formula	space group	system	theory	remark	result
BiGeTe<sub>3</sub>	R-3	temperature: 600, bands: hse06, carriers: electrons, doping: 19	AMSET without the carriers' screening of phonons (r²SCAN's bands fitted to HSE06's, with spin-orbit coupling)	-	AMSET-calculated electron mobility μ<sub>e</sub> at 600 K 280 cm²/(V s); electron mobility μ<sub>e</sub> at 600 K along the second-highest-mobility axis (AMSET) 384 cm²/(V s); Fröhlich scattering fraction for electrons in the impurity-free crystal at 600 K 94 %; polar optical phonon scattering rate of electrons in the pure crystal at 600 K 48.3 per ps; AMSET-calculated mobility at 600 K for an electron concentration of 10¹⁹ cm⁻³ 162 cm²/(V s); electrical conductivity σ calculated with AMSET for 10¹⁹ cm⁻³ electron doping at 600 K 260 S/cm
ZrTiO4	P21212	-	r²SCAN	signs depend on the cell's orientation	piezoelectric strain tensor component d<sub>14</sub> 6.1 pC/N; piezoelectric strain tensor component d<sub>25</sub> 2.6 pC/N; piezoelectric strain tensor component d<sub>36</sub> -5.7 pC/N
Sc2TeSe2	Immm	-	r²SCAN with spin-orbit coupling	-	E<sub>inv</sub> (r2SCAN, negative for inverted bands) 1.37 eV
Ca<sub>2</sub>VNi<sub>2</sub>	C2/m	-	r²SCAN	-	enthalpy of formation 0.0 eV atom⁻¹
Ag<sub>2</sub>CdSiTe<sub>2</sub>Se<sub>2</sub>	Fmm2	-	r²SCAN and r²SCAN+rVV10	-	optical permittivity ε<sub>opt</sub> 8.33; ionic part of the relative permittivity 2.95; refractive index n 2.89; birefringence 0.103; sub-bandgap reflectance 0.236; electronic polarizability volume 38.0 Å³ per formula unit
Co(SO4)F	P-1	at 300 K	r²SCAN+U	-	lattice contribution to the thermal conductivity parallel to a 2.9 W m⁻¹ K⁻¹; lattice thermal conductivity along the b axis 3.2 W m⁻¹ K⁻¹; LTC along the c-axis 3.8 W m⁻¹ K⁻¹
SrPdAuSi2	I-4m2	Ga substituting for Si, 1 in 10	HSE	-	electronic DOS in a window of about ±0.4 eV centered on the Fermi energy 0.358 states/eV per atom
TlMnInI<sub>4</sub>	P2<sub>1</sub>/m	-	HSE	-	highest Mn on-site moment magnitude within atom-centered spheres 4.49 μB
Rb<sub>3</sub>Np<sub>3</sub>ZrS<sub>8</sub>	R-3m	-	r²SCAN+rVV10	-	mean atoms-in-molecules (AIM) charge on Rb 0.81 e; mean atoms-in-molecules (AIM) charge on Np 1.88 e; mean atoms-in-molecules (AIM) charge on Zr 2.19 e; mean atoms-in-molecules (AIM) charge on S -1.28 e
Tl2O	R-3m	-	HSE06 with spin–orbit coupling	-	intrinsic S<sub>aa</sub>(600 K) -258 uV/K; intrinsic S<sub>aa</sub>(900 K) -231 uV/K; c-axis Seebeck coefficient α<sub>c</sub> (undoped, T = 600 K) -14 uV/K; c-axis Seebeck coefficient α<sub>c</sub> (undoped, T = 900 K) 64 uV/K
InPSSe<sub>3</sub>	P1	-	GGA-PBEsol	-	static refractive index n(0) averaged over directions 2.755
BaZnGeS4	I222	-	an estimate of Ce³⁺'s light (r²SCAN+U ΔSCF and a learned potential's force constants, scaled to measurement)	-	estimated E<sub>em</sub> (Ce³⁺, 5d→4f) 3.02 eV
Pd2AlGa	P4/mmm	-	r²SCAN	-	lowest zone-center optical phonon frequency (negative if imaginary) 85.99 1/cm
Nb<sub>2</sub>Mn<sub>3</sub>Fe	P6<sub>3</sub>/mmc	-	r²SCAN	-	Nb 4d projected DOS at the Fermi level (states/eV per Nb atom) 0.73; Mn 3d projected DOS at the Fermi level (states/eV per Mn atom) 0.61; Fe 3d projected DOS at the Fermi level (states/eV per Fe atom) 0.71
SrFeN<sub>2</sub>	Cmce	-	GGA-PBEsol	-	electronic DOS in a window of about ±0.4 eV centered on the Fermi energy 0.630 states/eV per atom
ordered Mg<sub>0.25</sub>Cd<sub>0.75</sub>S	Pm-3m	-	r²SCAN+rVV10	-	net magnetization 0.0 μB per atom
ThGeTe	I4/mmm	-	r²SCAN+rVV10	-	stiffness coefficient c<sub>11</sub> 141 GPa; stiffness coefficient c<sub>12</sub> 52.3 GPa; stiffness coefficient c<sub>13</sub> 59.2 GPa; stiffness coefficient c<sub>33</sub> 120 GPa; stiffness coefficient c<sub>44</sub> 54.5 GPa; stiffness coefficient c<sub>66</sub> 66.1 GPa
TlCoUS<sub>3</sub>	Cmcm	T = 300 K	r²SCAN	-	lattice contribution to the thermal conductivity parallel to a 1.3 W m⁻¹ K⁻¹; lattice thermal conductivity along the b axis 0.24 W m⁻¹ K⁻¹; LTC along the c-axis 1.4 W m⁻¹ K⁻¹
Sr2MgNbO6	C2/m	+1.5% biaxial strain in the (001) plane	GGA-PBEsol	-	calculated E<sub>gap</sub> 0.0 eV
GaY<sub>2</sub>N<sub>3</sub>	Amm2	-	r²SCAN	-	hole effective mass (harmonic mean over directions) 0.308 m0
LaAc(AsO<sub>4</sub>)<sub>2</sub>	I-4m2	-	r²SCAN shifted to the HSE06 gap	-	long-wavelength index of refraction 1.78; optical permittivity ε<sub>opt</sub> 3.16; refractive index at 589 nm 1.80; long-wavelength birefringence 0.068; birefringence (λ = 589 nm) 0.070; Abbe number V<sub>d</sub> 54
BeO	P6<sub>3</sub>/m	T = 600 K	r²SCAN	-	κ<sub>L</sub> 31 W m⁻¹ K⁻¹; lattice thermal conductivity without isotope scattering 31 W m⁻¹ K⁻¹; lattice thermal conductivity κ<sub>L</sub> for 100 nm grains 20 W m⁻¹ K⁻¹; lattice heat diffusivity 7.4 mm²/s; volumetric specific heat at constant volume 4.22 MJ/(m³ K); heat-capacity-weighted phonon–phonon linewidth in per cent of frequency 2.5
ordered Mg<sub>0.5</sub>Cd<sub>0.5</sub>O	P4/nmm	-	GGA-PBEsol	-	effective mass of electrons 0.22 m0
monoclinic CuMgO2	C2/m, no. 12	-	r²SCAN+U	-	calculated E<sub>gap</sub> 1.9 eV